Calculated properties

rhombohedral VAlO3 (R3c) by classical Monte Carlo in a field (on HSE06's couplings and r2SCAN+U's moments) -> peak entropy change in 5 T per volume 66 mJ/(cm³ K), peak entropy change in 5 T 14.8 J/(kg K)
tetragonal Ba2Zn4Ge3Bi (P-4m2) by r2SCAN meta-GGA -> reflectance (450 nm) 57 %, reflectance (550 nm) 52 %, reflectance (633 nm) 50 %, reflectance (650 nm) 49 %
orthorhombic AgLi2SiF8 (Cmmm) by r2SCAN meta-GGA -> field gradient Vzz (Si) -1.48 ×10²¹ V/m², field gradient's asymmetry (Si) 0.03
rhombohedral CoFe3 (R-3m) by r2SCAN meta-GGA -> colour CIELAB (L*) 78, colour CIELAB (a*) 0.00, colour CIELAB (b*) 0.00, colour CIELAB (C*) 0.00
trigonal SiC (P3m1), -1% uniaxial strain along [1-100] by EV93 -> onset of strong absorption (10 per μm) 4.769 eV, reflectance at 589 nm 21.40 %, refractive index at 589 nm 2.722, extinction coefficient at 589 nm 0.000, refractive index at 193 nm 3.957, extinction coefficient at 193 nm 1.545; vs experiment: unstrained SiC (phase not stated): refractive index = 2.65 (powder)
triclinic V2Zn2O7 (P-1) by r2SCAN meta-GGA -> density 4.44 g/cm³, cohesive energy 5.12 eV/atom
triclinic SrVB2O6(10-1) surface (P-1), outermost layer O, subsurface half a layer of Sr and B, from the bulk band edges by HSE06 hybrid DFT -> surface ionization energy 6.83 eV
RuIrGe2 (Pmc21) by DFT (PBEsol) -> lowest optical phonon at the zone centre (negative if imaginary) 95.00 cm⁻¹, electron-phonon coupling constant λ 0.379, electrons' mean free path at 300 K 4.711 nm
TaNi6In (P4/mmm) by r2SCAN meta-GGA -> calculated band gap 0.00 eV
In0.1875Ga0.8125P/Ge heterostructure, strained to Ge (110) by HSE06 with spin–orbit coupling -> hole barrier from the first layer into the second -0.930 eV, calculated first layer's gap 1.915 eV, calculated second layer's gap 0.716 eV
orthorhombic ZnRh2Ca2 (Immm) by PBEsol+DMFT -> largest lasting moment of a d shell in the paramagnet 0.062 μB, largest instantaneous moment of a d shell 0.974 μB, mass enhancement of the quasiparticles 1.093
triclinic GaPO3S (P1) by r2SCAN meta-GGA -> nearest neighbours (P–O) 1.53 Å, nearest neighbours (Ga–O) 1.84 Å, nearest neighbours (P–S) 2.05 Å
Ba2SnGe2 (Cmmm) by HSE06 hybrid DFT -> calculated band gap 0.00 eV
Os (0001)–β-gallia-structured Ga2O3 (100) interface by r2SCAN+rVV10 -> spacing 2.17 Å
trigonal Ga2Mn2Ge (P-3m1) by HSE06 hybrid DFT -> net magnetic moment 1.56 μB/atom
tetragonal HgS (P4_2/mnm) by r2SCAN+rVV10 -> volume 26.8 Å³/atom; vs experiment: HgS (F-43m): volume = 25.05 Å³/atom (diffraction)